Computed values

| Compound | Symmetry | experiment | Functional | Result |
|---|---|---|---|---|
| fluorite CdF2 | Fm-3m | C44 21.8 GPa | PBE+D3 | stiffness matrix element C33 170 GPa; stiffness matrix element C44 18.6 GPa; stiffness matrix element C66 18.6 GPa |
| MgIn2Se4 | I-4 | - | r²SCAN | stiffness matrix element C33 45.34 GPa; stiffness matrix element C44 23.58 GPa; ν_VRH 0.276; speed of sound (longitudinal, polycrystalline) 3.309 km s⁻¹; transverse elastic wave velocity in the polycrystal 1.842 km s⁻¹; Debye temperature from elastic wave velocities 199.1 K |
| Ca2PtAl3 | R-3m | - | HSE12s | stiffness matrix element C33 165.7 GPa; stiffness matrix element C44 54.23 GPa; ν_VRH 0.218 |
| Hf2Mo2C3 | I4/mmm, #139 | - | GGA-PBEsol | stiffness matrix element C33 559.2 GPa; stiffness matrix element C44 145.2 GPa; ν_VRH 0.233; speed of sound (longitudinal, polycrystalline) 6.566 km s⁻¹; transverse elastic wave velocity in the polycrystal 3.876 km s⁻¹; Debye temperature from elastic wave velocities 553.6 K |
| MoNi2Ga | P4/mmm, #123 | - | HSE | stiffness matrix element C33 275.5 GPa; stiffness matrix element C44 133.2 GPa; ν_VRH 0.314; speed of sound (longitudinal, polycrystalline) 5.962 km s⁻¹; transverse elastic wave velocity in the polycrystal 3.107 km s⁻¹; Debye temperature from elastic wave velocities 448.6 K |
| ordered TiTa0.5Nb0.5C2 | P4mm, #99 | - | GGA-PBEsol | stiffness matrix element C33 642.0 GPa; stiffness matrix element C44 186.6 GPa; ν_VRH 0.207; speed of sound (longitudinal, polycrystalline) 8.446 km s⁻¹; transverse elastic wave velocity in the polycrystal 5.135 km s⁻¹; Debye temperature from elastic wave velocities 771.5 K |
| MgYCu2 | P6_3/mmc, #194 | - | GGA-PBEsol | stiffness matrix element C33 129.3 GPa; stiffness matrix element C44 35.87 GPa; ν_VRH 0.316; speed of sound (longitudinal, polycrystalline) 4.696 km s⁻¹; transverse elastic wave velocity in the polycrystal 2.435 km s⁻¹; Debye temperature from elastic wave velocities 309.3 K |
| CaFeSi2O6 | C2/c | - | BLYP | stiffness matrix element C33 220 GPa; stiffness matrix element C44 53.9 GPa; stiffness matrix element C66 47.5 GPa |
| LuCoGe3 | I4mm, #107 | - | GGA-PBEsol | stiffness matrix element C33 179.6 GPa; stiffness matrix element C44 36.09 GPa; ν_VRH 0.327; speed of sound (longitudinal, polycrystalline) 4.378 km s⁻¹; transverse elastic wave velocity in the polycrystal 2.221 km s⁻¹; Debye temperature from elastic wave velocities 289.2 K |
| MgAlNS | P4/mmm, #123 | - | GGA-PBEsol | stiffness matrix element C33 239.3 GPa; stiffness matrix element C44 106.0 GPa; ν_VRH 0.180; speed of sound (longitudinal, polycrystalline) 9.121 km s⁻¹; transverse elastic wave velocity in the polycrystal 5.695 km s⁻¹; Debye temperature from elastic wave velocities 801.9 K |
| ordered In0.5Al0.5As0.25P0.75 | P-4m2, #115 | - | r²SCAN | stiffness matrix element C33 111.3 GPa; stiffness matrix element C44 53.16 GPa; ν_VRH 0.271; Vickers hardness (empirical model) 6.177 GPa; speed of sound (longitudinal, polycrystalline) 5.727 km s⁻¹; transverse elastic wave velocity in the polycrystal 3.209 km s⁻¹ |
| ordered SrCdSi0.25Ge0.75 | I4mm, #107 | - | GGA-PBEsol | stiffness matrix element C33 79.67 GPa; stiffness matrix element C44 29.28 GPa; ν_VRH 0.239; speed of sound (longitudinal, polycrystalline) 3.891 km s⁻¹; transverse elastic wave velocity in the polycrystal 2.277 km s⁻¹; Debye temperature from elastic wave velocities 256.1 K |